Calculated properties

PET-OMAD-S (machine-learned potential) gives ordered In0.75Ga0.25Sb (No. 215) a Vickers hardness HV from an empirical formula of 3.221 GPa, a polycrystalline longitudinal sound velocity of 3.533 km s⁻¹, a polycrystalline shear wave velocity of 1.940 km s⁻¹ and a Debye characteristic temperature from elastic data of 200.7 K.
PET-MAD-S 1.6 (machine-learned potential) predicts that In4AsN3 (No. 215) has a Vickers hardness HV from an empirical formula of 6.253 GPa, a polycrystalline longitudinal sound velocity of 4.963 km s⁻¹, a polycrystalline shear wave velocity of 2.519 km s⁻¹ and a Debye characteristic temperature from elastic data of 318.8 K.
PET-OMAD-S (machine-learned potential) predicts that diamond-cubic germanium (No. 227) has a Vickers hardness HV from an empirical formula of 5.956 GPa, a polycrystalline longitudinal sound velocity of 4.681 km s⁻¹, a polycrystalline shear wave velocity of 2.731 km s⁻¹ and a Debye characteristic temperature from elastic data of 318.0 K. Measurements on it find a Knoop hardness of 7.65 GPa, a longitudinal speed of sound of 5.18 km/s (293 K), a transverse speed of sound of 3.2 km/s (cubic) and a Debye temperature of 360 K (diamond type).
SevenNet-0 (machine-learned potential) gives zinc-blende indium nitride a Vickers hardness HV from an empirical formula of 7.402 GPa, a polycrystalline longitudinal sound velocity of 5.234 km s⁻¹, a polycrystalline shear wave velocity of 2.723 km s⁻¹ and a Debye characteristic temperature from elastic data of 358.7 K. When InN (P63mc) is measured, the Vickers hardness is 11.2 GPa and the Debye temperature is 660 K (298 K).